Calculated properties

| Compound | Space group | System | Functional | Remark | Result | experiment |
|---|---|---|---|---|---|---|
| tetragonal yttrium nickel borocarbide (YNi₂B₂C) | I4/mmm, #139 | (100) facet, 7.0-Å-thick slab | DFT-PBEsol | - | E_surf 2.44 J/m^2 | - |
| tetragonal Ni₇InP₂ | I4/mmm, #139 | - | DFT (r2SCAN) | - | DOS(EF) 0.56 per eV per atom | - |
| monoclinic Na₃Pr₂NdSe₆ | C2/m, #12 | - | r²SCAN+rVV10 shifted to the HSE06 gap | - | refractive index in the long-wavelength limit 2.40; high-frequency dielectric constant 5.75; n at 589 nm 2.58; birefringence in the long-wavelength limit 0.136; birefringence at a wavelength of 589 nm 0.183; direct absorption onset at α = 1 μm⁻¹ 3.23 eV | - |
| Y3NiPt2Pb3 | P-62m | - | DFT (r2SCAN) | - | Fermi-level DOS projected onto Y 4d orbitals (per eV per Y atom) 0.42; Fermi-level DOS projected onto Ni 3d orbitals (per eV per Ni atom) 0.48; Fermi-level DOS projected onto Pt 5d orbitals (per eV per Pt atom) 0.14; Fermi-level DOS projected onto Pb 6s orbitals (per eV per Pb atom) 0.054; Fermi-level DOS projected onto Pb 6p orbitals (per eV per Pb atom) 0.34 | - |
| trigonal TaPtS₃Se | P3m1, #156 | - | r²SCAN+D3(BJ) | - | formation enthalpy -0.49 eV atom⁻¹ | - |
| KTlBaCl6 | P-31c | - | r²SCAN+rVV10 | - | electron occupation of the 3p subshell per potassium atom 6.0; centroid of the occupied K 3p PDOS (E_VBM = 0) -11.05 eV; electron occupation of the 6s subshell per thallium atom 1.0; centroid of the occupied Tl 6s PDOS (E_VBM = 0) -5.46 eV; electron occupation of the 6p subshell per thallium atom 1.3; electron occupation of the 5p subshell per barium atom 6.0 | - |
| hexagonal Mo₂GaB | P6₃/mmc, #194 | - | DFT (r2SCAN) | - | ρ × λ (worst axis) 19.8 ×10⁻¹⁶ Ω m² | - |
| rhombohedral Pb₂IrBiO₆ | R3̄, #148 | - | MACE-MPA-0 (machine-learned potential) | without LO-TO splitting | highest optical phonon frequency at Γ 557 cm^-1 | - |
| orthorhombic Cd₃S₂Te(010) | Imm2, #44 | 12.8-Å-thick slab | Stillinger-Weber (force field) | - | E_surf 0.85 J/m^2 | - |
| monoclinic zinc oxysulfate (Zn₃O(SO₄)₂) | P2₁/m, #11 | In_{Zn}, site 2a: 0 0 0 | r²SCAN with HSE06 band edges | - | (-/+) level relative to the valence band maximum 4.33 eV; (-/+) level's depth below the conduction band minimum 1.29 eV | - |
| rhombohedral NiIr₃B₃ | R3̄, #148 | - | DFT (r2SCAN) | - | elastic stiffness constant C15 39.2 GPa | - |
| tetragonal Cs₂Cu₂TiS₄ | P4₂/mcm, #132 | - | r²SCAN+rVV10 | - | Vzz at the Cs nucleus -7.14 ×10²¹ V/m²; EFG asymmetry parameter η at the Cs site 0.37; magnitude of the Cs quadrupole coupling constant 0.592 MHz; highest nuclear quadrupole resonance frequency of cesium 0.125 MHz; Vzz at the Cu nucleus 1.88 ×10²¹ V/m²; EFG asymmetry parameter η at the Cu site 0.37 | - |
| Mg2Ru2As | P4/mbm | - | DFT (r2SCAN) | - | Vzz at the Mg nucleus 2.44 ×10²¹ V/m²; EFG asymmetry parameter η at the Mg site 0.28; magnitude of the Mg quadrupole coupling constant 11.8 MHz; highest nuclear quadrupole resonance frequency of magnesium 3.47 MHz; Vzz at the Ru nucleus -1.77 ×10²¹ V/m²; EFG asymmetry parameter η at the Ru site 0.41 | - |
| Ti3VN4 | Pm-3m | (210) surface, ending in Ti2N2 over TiVN2 | DFT (r2SCAN) | - | workfunction 2.90 eV | - |
| Ca2In2O5 | Ima2 | electrons | r²SCAN with spin–orbit coupling | - | Seebeck coefficient α for a doping density of 1e+18/cm³ at 900 K -507 μV/K; Seebeck coefficient α for a doping density of 1e+19/cm³ at 900 K -311 μV/K; Seebeck coefficient α for a doping density of 1e+20/cm³ at 900 K -136 μV/K | - |
| trigonal InBP₂ | P3m1, #156 | - | DFT (LDA) | - | D(E) averaged from about 0.2 eV below to about 0.2 eV above EF 0.147 states/eV per atom | - |
| double perovskite BaYMn₂O₆ | C2/m, #12 | - | r²SCAN+U | - | cell volume per atom 11.6 Å³/atom | BaYMn2O6 (P2): volume = 11.58 Å³/atom (diffraction) |
| triclinic ordered Ta₀.₅Nb₀.₅Te₂ | P1, #1 | - | r²SCAN+rVV10 | - | Drude plasma energy ħΩ_p 2.17 eV; vF,rms 3.71 ×10⁵ m/s; product of electrical resistivity ρ and carrier mean free path λ 41.4 ×10⁻¹⁶ Ω m²; lowest free-carrier plasma energy 1.29 eV; maximum plasma frequency 3.20 eV; ρλ product along the best axis 20.6 ×10⁻¹⁶ Ω m² | - |
| α-arsenic telluride | - | p-type conduction | HSE06 with spin–orbit coupling | - | Seebeck coefficient α for a doping density of 1e+18/cm³ at room temperature 430 μV/K; Seebeck coefficient α for a doping density of 1e+19/cm³ at room temperature 236 μV/K; Seebeck coefficient α for a doping density of 1e+20/cm³ at room temperature 95 μV/K; Seebeck coefficient α for a doping density of 1e+21/cm³ at room temperature 44 μV/K | - |
| Nb(PF6)F4 | P-1 | - | r²SCAN+rVV10 | - | elastic stiffness constant C11 40.1 GPa; elastic stiffness constant C12 13.8 GPa; elastic stiffness constant C13 8.6 GPa; elastic stiffness constant C22 22.3 GPa; elastic stiffness constant C23 5.1 GPa; elastic stiffness constant C33 25.3 GPa | - |
| monoclinic LiBa₂AlS₄ | P2₁/m, #11 | - | r²SCAN+rVV10 | - | magnitude of the Al quadrupole coupling constant 1.61 MHz; highest nuclear quadrupole resonance frequency of aluminum 0.459 MHz | - |
| monoclinic TeSe₅ | C2, #5 | - | r²SCAN+rVV10 and r²SCAN | - | largest thickness-shear coupling k² 38.2 %; maximum effective transverse piezoelectric coefficient e31,f 0.97 C m⁻²; (e31,f²/ε)_max 6.2 GPa | - |
| La2AgBi4 | P-4m2 | - | r²SCAN+rVV10 | - | absorptive part ε2 of the interband dielectric function averaged from 800 to 2500 nm 23 | - |
| orthorhombic ZrGeSi | Cmcm, #63 | - | DFT (r2SCAN) | - | shear modulus of elasticity 90 GPa; E-modulus 218 GPa | - |
| monoclinic Ba₅Nb₂O₉(O₂) | C2/c, #15 | - | DFT (r2SCAN) | - | energy separation ΔE to the next valence band 0.00 eV | - |
| CuFe2Rh3S8 | R3m | at 600 K | DFT (r2SCAN) | - | third- to second-order force ratio F3/F2 in percent at classical thermal displacements 24; percent of heat-carrying phonon scattering due to four-phonon processes 10; percentage of lattice thermal conductivity from wave-like tunnelling 5 | - |
| rhombohedral Ni₃Sn₄ | R3̄m, #166 | neutral Va_{Ni} (next to 2 Ni and 6 Sn), 28-atom cell, Sn-rich growth conditions | PET-OMat-S (machine-learned potential) | - | formation enthalpy 0.46 eV | - |
| cubic NdOs₄P₁₂(110) | Im3̄, #204 | - | DFT (r2SCAN) | - | E_surf 1.68 J/m^2 | - |
| hexagonal Ca₁₀V₃O₁₂(PO₄)₃F₂ | P6̄, #174 | - | DFT (r2SCAN) | - | highest LO frequency of the IR-active modes 1093 cm^-1 | - |
| monoclinic MnV₅O₁₂ | C2, #5 | - | r²SCAN+U | - | width of the fully spin-polarized energy window below the VBM 2.91 eV; opposite-spin conduction band edge above the CBM 0.32 eV | - |
| trigonal K₂BaMnV₂O₈ | P3̄m1, #164 | XPS O 1s signal | r²SCAN+U | - | binding energy relative to the valence band maximum 528.79 eV | - |
| orthorhombic ordered Sn₀.₂₅Ge₀.₅Si₀.₂₅O₂ | Immm, #71 | - | DFT-PBEsol | - | lowest Γ-point phonon frequency excluding acoustic modes (imaginary reported as negative) 100.7 cm^-1; average high-frequency dielectric constant 4.268; isotropically averaged refractive index n(λ → ∞) 2.066 | - |